{"formula": "B2Al2NP3", "sg": "C2", "xc": "DFT-HSE06", "lattice constant a [Å]": 10.11, "lattice constant b [Å]": 4.835, "lattice constant c [Å]": 4.851, "density [g/cm³]": 2.865, "mean distance to the nearest neighbour [Å]": 1.841, "β of the conventional cell [°]": 116.9}
{"formula": "Cs2SrMgBi2", "sg": "P-4m2, tetragonal", "case": "Al substitutional on Mg (Al_Mg), site fraction 1/4", "xc": "DFT-r2SCAN", "lattice constant a [Å]": 5.408, "lattice constant c [Å]": 9.147, "mean distance from the doped site to its 4 nearest neighbours [Å]": 3.221, "change in volume per atom [%]": 0.269}
{"formula": "B1 ZnO", "xc": "DFT-r2SCAN", "lattice constant a [Å]": 4.268, "density [g/cm³]": 6.955, "mean distance to the nearest neighbour [Å]": 2.134, "measured": "a = 4.28 Å (rock salt, high-pressure allotrope), density = 6.91 g/cm³ (rock salt)"}
{"formula": "NbNiB", "sg": "P-62m, hexagonal", "xc": "DFT-PBEsol", "lattice constant a [Å]": 5.859, "lattice constant c [Å]": 3.281, "density [g/cm³]": 8.295, "mean distance to the nearest neighbour [Å]": 2.274}
{"formula": "Ag2CrO4", "sg": "Pnma", "xc": "DFT-PBE", "lattice constant a [Å]": 10.287, "lattice constant b [Å]": 7.011, "lattice constant c [Å]": 5.646, "measured": "a = 10.065, b = 7.013, c = 5.538 Å (powder X-ray diffraction, on the paper's own axes)"}
{"formula": "YMn2GeSi", "sg": "I4mm, tetragonal", "xc": "DFT-PBEsol", "lattice constant a [Å]": 3.864, "lattice constant c [Å]": 10.44, "density [g/cm³]": 6.382, "mean distance to the nearest neighbour [Å]": 2.475, "shortest distance between two atoms [Å]": 2.323}
{"formula": "Sc3Zr3MnSb2", "sg": "P-62m", "case": "at 1 GPa", "xc": "DFT-PBEsol", "lattice constant a [Å]": 7.685, "lattice constant c [Å]": 3.672, "density [g/cm³]": 6.251, "mean distance to the nearest neighbour [Å]": 2.813, "shortest distance from Mn to its first shell of neighbours [Å]": 2.591, "longest distance from Mn to its first shell of neighbours [Å]": 2.591}
{"formula": "Ba2HfTaO6", "sg": "Fm-3m, cubic", "case": "Cs substitutional on Ba (Cs_Ba), site fraction 1/8", "xc": "DFT-r2SCAN", "lattice constant a [Å]": 8.272, "mean distance from the doped site to its 12 nearest neighbours [Å]": 2.999, "change in volume per atom [%]": 0.187}
{"formula": "rock-salt CaS", "sg": "Fm-3m, cubic", "xc": "r²SCAN0", "lattice constant a [Å]": 5.696, "measured": "a = 5.686 Å (face-centred cubic)"}
{"formula": "eta-Fe5Si3", "case": "Li substitutional on Si (Li_Si), site fraction 1/12", "xc": "DFT-r2SCAN", "lattice constant a [Å]": 6.742, "lattice constant c [Å]": 4.654, "mean distance from the doped site to its 11 nearest neighbours [Å]": 2.481, "change in volume per atom [%]": 0.751}
{"formula": "Cs2Li3I5", "sg": "C2/m, monoclinic", "case": "at 8 GPa", "xc": "DFT-PBEsol", "lattice constant a [Å]": 15.38, "lattice constant b [Å]": 4.133, "lattice constant c [Å]": 9.538, "density [g/cm³]": 5.537, "mean distance to the nearest neighbour [Å]": 2.735, "shortest distance from Li to its first shell of neighbours [Å]": 2.523, "measured": "Cs2Li3I5 (C2/m): a = 16.668, b = 4.721, c = 10.987 Å (on the paper's own axes)"}
{"formula": "cotunnite-type PbBr2", "sg": "Pnma", "xc": "PBE0", "lattice constant a [Å]": 8.204, "lattice constant b [Å]": 4.701, "lattice constant c [Å]": 10.290, "measured": "a = 8.068, b = 4.767, c = 9.466 Å (on the paper's own axes)"}
{"formula": "LaRuGe3", "sg": "I4mm, tetragonal", "xc": "DFT-r2SCAN", "lattice constant a [Å]": 4.434, "lattice constant c [Å]": 10.15}
{"formula": "MgZnO2", "sg": "P-4m2, tetragonal", "xc": "DFT-r2SCAN", "lattice constant a [Å]": 3.239, "lattice constant c [Å]": 4.503, "density [g/cm³]": 4.277, "mean distance to the nearest neighbour [Å]": 1.967, "shortest distance from Mg to its first shell of neighbours [Å]": 1.962, "longest distance from Mg to its first shell of neighbours [Å]": 1.962}
{"formula": "AgTe", "sg": "Pnma, orthorhombic", "xc": "revPBE", "remark": "it relaxed far from the starting structure", "lattice constant a [Å]": 20.526, "lattice constant b [Å]": 9.004, "lattice constant c [Å]": 4.945, "measured": "a = 20.1, b = 8.882, c = 4.614 Å (diffraction, on the paper's own axes)"}
{"formula": "ScAlN2", "sg": "P2/m", "case": "Hg substituting for Al (site 1 of 3), 1 in 8", "xc": "DFT-r2SCAN", "lattice constant a [Å]": 5.284, "lattice constant b [Å]": 3.088, "lattice constant c [Å]": 10.37, "mean distance from the doped site to its 6 nearest neighbours [Å]": 2.365, "change in volume per atom [%]": 4.624}
{"formula": "Ru4Ir5", "sg": "I4/mmm, tetragonal", "xc": "DFT-r2SCAN", "lattice constant a [Å]": 8.095, "lattice constant c [Å]": 3.815, "density [g/cm³]": 18.14, "mean distance to the nearest neighbour [Å]": 2.661, "shortest distance between two atoms [Å]": 2.634}
{"formula": "SrCaMgAsSb", "sg": "Cmc21", "xc": "DFT-r2SCAN", "lattice constant a [Å]": 4.500, "lattice constant b [Å]": 17.17, "lattice constant c [Å]": 7.684, "density [g/cm³]": 3.902, "mean distance to the nearest neighbour [Å]": 2.864}
{"formula": "C6Br4O6Ru2", "sg": "C2/m, monoclinic", "case": "at 4 GPa", "xc": "HSE06+D3", "lattice constant a [Å]": 10.01, "lattice constant b [Å]": 7.041, "lattice constant c [Å]": 8.910, "density [g/cm³]": 3.818, "mean distance to the nearest neighbour [Å]": 1.528, "shortest distance from Br to its first shell of neighbours [Å]": 2.529}
{"formula": "Cs2PdS2", "sg": "Cmc2_1, orthorhombic", "xc": "DFT-HSE06", "lattice constant a [Å]": 3.706, "lattice constant b [Å]": 12.72, "lattice constant c [Å]": 12.84, "density [g/cm³]": 4.787, "mean distance to the nearest neighbour [Å]": 2.827, "shortest distance from S to its first shell of neighbours [Å]": 2.391}
{"formula": "Hf2ZrSe4Te2", "sg": "Cm, monoclinic", "case": "at 8 GPa", "xc": "r²SCAN+D3(BJ)", "lattice constant a [Å]": 19.13, "lattice constant b [Å]": 3.670, "lattice constant c [Å]": 5.931, "density [g/cm³]": 8.128, "mean distance to the nearest neighbour [Å]": 2.656, "shortest distance from Te to its first shell of neighbours [Å]": 2.800}
{"formula": "PtAlF6", "sg": "C2/m, monoclinic", "xc": "r²SCAN+rVV10", "lattice constant a [Å]": 4.974, "lattice constant c [Å]": 4.921, "density [g/cm³]": 5.817, "mean distance to the nearest neighbour [Å]": 1.832, "β of the conventional cell [°]": 106.5}
{"formula": "orthoferrite YbFeO3", "xc": "HSE06+D3", "lattice constant a [Å]": 5.524, "lattice constant b [Å]": 7.516, "lattice constant c [Å]": 5.191, "measured": "a = 5.557, b = 7.57, c = 5.231 Å (powder XRD, on the paper's own axes)"}
{"formula": "TiIr2Al8", "sg": "Immm, orthorhombic", "case": "Pb substitutional on Al (Pb_Al) (next to 7 Al, 3 Ir and 1 Ti), 2.5% Pb-doped", "xc": "DFT-r2SCAN", "lattice constant a [Å]": 3.953, "lattice constant b [Å]": 7.580, "lattice constant c [Å]": 11.40, "mean distance from the doped site to its 11 nearest neighbours [Å]": 2.875, "change in volume per atom [%]": 1.221}
{"formula": "Co2NiSi3P6", "sg": "C2, monoclinic", "xc": "DFT-r2SCAN", "lattice constant a [Å]": 11.80, "lattice constant b [Å]": 4.969, "lattice constant c [Å]": 7.306, "density [g/cm³]": 3.736, "mean distance to the nearest neighbour [Å]": 2.180, "β of the conventional cell [°]": 112.1}
{"formula": "Nb4AlSnC2", "sg": "P-6m2", "case": "Ge substituting for C, 1 in 8", "xc": "DFT-r2SCAN", "lattice constant a [Å]": 3.233, "lattice constant c [Å]": 13.90, "mean distance from the doped site to its 6 nearest neighbours [Å]": 2.423, "change in volume per atom [%]": 3.405}
{"formula": "Ti2Ta2Cr", "sg": "P-1, triclinic", "xc": "DFT-r2SCAN", "lattice constant a [Å]": 3.119, "lattice constant b [Å]": 5.344, "lattice constant c [Å]": 5.326, "density [g/cm³]": 10.42, "mean distance to the nearest neighbour [Å]": 2.620, "mean distance from Cr to its 8 nearest neighbours [Å]": 2.624}
{"formula": "In4AlPAs4", "sg": "I-4m2, tetragonal", "case": "Sn substitutional on In (Sn_In) (next to 2 As and 2 P), site fraction 1/12", "xc": "DFT-r2SCAN", "lattice constant a [Å]": 4.240, "lattice constant c [Å]": 30.04, "mean distance from the doped site to its 4 nearest neighbours [Å]": 2.645, "change in volume per atom [%]": 1.112}
{"formula": "MgRh2", "sg": "Fd-3m, cubic", "case": "Pb substitutional on Mg (Pb_Mg), 6.25% Pb-doped", "xc": "DFT-r2SCAN", "lattice constant a [Å]": 7.253, "mean distance from the doped site to its 16 nearest neighbours [Å]": 3.075, "change in volume per atom [%]": 0.594}
{"formula": "WAlC2", "sg": "P3m1", "xc": "DFT-r2SCAN", "lattice constant a [Å]": 3.310, "lattice constant c [Å]": 5.322}
{"formula": "mcconnellite (CuCrO2)", "xc": "vdW-DF-cx", "lattice constant a [Å]": 2.909, "lattice constant c [Å]": 17.335, "measured": "a = 2.973, c = 17.1 Å (diffraction)"}
{"formula": "Mn3B4", "sg": "Immm, orthorhombic", "xc": "revPBE+D3", "lattice constant a [Å]": 2.924, "lattice constant b [Å]": 2.937, "lattice constant c [Å]": 12.540, "measured": "a = 2.96, b = 3.032, c = 12.86 Å (diffraction, on the paper's own axes)"}